{"compound": "Cu2 Ni3 Zn3", "space_group": "#71", "method": "SOGGA", "calculated band gap [eV]": 0.00}
{"compound": "In3 Na1 P2 Te2", "space_group": "#115", "system": "lattice fixed to that of AgIn3P2Te2", "method": "DFT-PBEsol", "calculated band gap [eV]": 0.68}
{"compound": "Ba1 O8 P2 W1", "space_group": "#12", "method": "hybrid DFT (HSE06)", "calculated band gap [eV]": 1.78}
{"compound": "LiNb10O18", "space_group": "P21/c", "method": "r2SCANh", "calculated band gap [eV]": 0.00}
{"compound": "Al3 As4 Ga2 P1", "space_group": "#44", "method": "r2SCAN+SOC", "calculated band gap [eV]": 1.66}
{"compound": "U2H2BrCl3", "space_group": "P3m1", "method": "hybrid DFT (HSE06)", "calculated band gap [eV]": 2.37}
{"compound": "cubic uranous oxide", "method": "DFT-PBE", "calculated band gap [eV]": 0.00, "experiment": "band gap 2.1 eV (fluorite (cubic), single crystal, spectroscopic ellipsometry)"}
{"compound": "Au1 Ga1 Ni1 Sr1", "space_group": "#160", "method": "hybrid DFT (HSE06)", "calculated band gap [eV]": 0.00}
{"compound": "As1 Be1 P1", "space_group": "#33", "method": "hybrid DFT (HSE06)", "calculated band gap [eV]": 1.64}
{"compound": "wurtzite zinc monosulfide", "method": "mBEEF", "calculated band gap [eV]": 3.09, "experiment": "band gap 3.91 eV (2H, 2 K, gap at Gamma)"}
{"compound": "Li3S2", "space_group": "R-3", "method": "hybrid DFT (HSE06)", "calculated band gap [eV]": 2.87}
{"compound": "S5 Se1 Sn2 W1", "space_group": "#156", "method": "HSEsol", "calculated band gap [eV]": 0.00}
{"compound": "chalcopyrite CGSe", "system": "P = 2 GPa", "method": "MS1", "calculated band gap [eV]": 0.53, "experiment": "CuGaSe2 (I-42d) at ambient pressure: band gap 1.68 eV (bulk)"}
{"compound": "C10H7N3S2", "space_group": "#11", "method": "hybrid DFT (HSE06)", "calculated band gap [eV]": 3.28}
{"compound": "Cr8 Ga1 S16 Zn3", "space_group": "#160", "method": "hybrid DFT (HSE06)", "calculated band gap [eV]": 0.00}
{"compound": "As1 In3 S6", "space_group": "#92", "method": "r2SCAN+rVV10", "calculated band gap [eV]": 1.14}